DFT results

Sb7O5F11 [C2] (P = 7.5 GPa) was studied in evGW0@r²SCAN, where its computed band gap Eg equals 5.52 eV. Within OFR2, C12H11Cl3CoN6 [P-1] (P = 2 GPa) is found to have a computed band gap Eg of 1.67 eV. SnGe2O6 [C2/c] (start: r²SCAN) was studied in GW (G0W0@r²SCAN), where its computed band gap Eg equals 5.16 eV. Ni2PtSi4 [R-3m] was studied in PBEsol+DMFT, where its computed band gap Eg equals 0.00 eV. Within DFT-HSE06, Pd3ScB [Pm-3m] (in the LaPd3B lattice) is found to have a computed band gap Eg of 0.00 eV. Ba2HI2F [P-4m2] was studied in DFT-HSE06, where its computed band gap Eg equals 4.53 eV. Within r²SCAN+U, VUBiO6 [P-31c] is found to have a computed band gap Eg of 0.86 eV. SrMgS2O8 [R-3] was studied in DFT-HSE06, where its computed band gap Eg equals 8.22 eV. Within rev-vdW-DF2, Sn2Ru2LaCa [P4mm] (ε_biax = +4.5% in the (001) plane) is found to have a computed band gap Eg of 0.00 eV. In the lab, Ba2ZrTiO6 (alloy, Pm-3m) shows a band gap of 3.3 eV (diffuse reflectance). Ba2ZrTiO6 [Fm-3m] was studied in DFT-HSE06, where its computed band gap Eg equals 3.87 eV. Cs4Te3Se [P2/m] was studied in G0W0 with spin-orbit coupling, where its computed band gap Eg equals 2.54 eV. Within DFT-HSE06, rutile molybdenum dioxide [P42/mnm] is found to have a computed band gap Eg of 0.00 eV. Cr2InScO8 [P-3m1] was studied in DFT-HSE06, where its computed band gap Eg equals 2.07 eV. Within HISS, Ti4EuBa3O10 [I4/mmm] is found to have a computed band gap Eg of 0.00 eV. Within r²SCAN+U, PuMnBa2O6 [Fm-3m] is found to have a computed band gap Eg of 0.43 eV. AgSbS16F6 [C2/c] (P = 2 GPa) was studied in DD-r²SCANH, where its computed band gap Eg equals 4.07 eV.